Computed values

LiS2Sb (No. 9) by r²SCAN → atomic volume 21.9 Å^3/atom
CsSnBr2Cl (P21/c) by r2SCAN+rVV10 → atomic volume 36.3 Å^3/atom
GeLaY2 (No. 63) by r²SCAN → atomic volume 30.2 Å^3/atom
B2 MgSc (No. 221) by r²SCAN → atomic volume 23.3 Å^3/atom
scheelite-type zirconium orthogermanate by GGA-PBE → atomic volume 10.8 Å^3/atom [lab value: volume 10.41 Å³/atom (diffraction)]
CuFRaTe (No. 129) by GGA-PBEsol → atomic volume 23.4 Å^3/atom
Fe2LaNaO6 (No. 225) by r²SCAN → atomic volume 10.8 Å^3/atom
Be5CuPt (No. 187) by r²SCAN → atomic volume 9.6 Å^3/atom
AgGaP2Se6 (P-31c) by r2SCAN+rVV10 → atomic volume 23.6 Å^3/atom [lab value: volume 23.44 Å³/atom (diffraction)]
Ta2VOs3 (P63/mmc) by r²SCAN → atomic volume 15.5 Å^3/atom
ThOCl2 (P21/m) by r2SCAN+rVV10 → atomic volume 21.4 Å^3/atom
rocksalt tin(II) selenide by LDA → atomic volume 25.6 Å^3/atom [lab value: volume 27.27 Å³/atom (diffraction)]